Calculated properties

We ran a Pourbaix diagram (r²SCAN+rVV10, with tabulated energies of ions and oxides) on hexagonal Sr$_3$SnO (P6$_3$/mmc, hexagonal) (pH: 7) and found that its driving force to decompose in water at pH 7 and 1.23 V is 4.11 eV per atom, its share of its atoms other than O and H that dissolve or leave as gas at pH 7 and 1.23 V is 75 % and its volume of the solids with oxygen that it turns into at pH 7 and 1.23 V, over its own is 0.3.